First-principles data

InTe (No. 160)
functional: rev-vdW-DF2
remark: doubtful: the gap is so narrow that the bands may be crossed or inverted
calculated direct gap Eg,dir: 0.117 eV
measured: InTe (tetragonal TlSe-type, I4/mcm): band gap 0.4 eV (77 K, scanning tunnelling spectroscopy)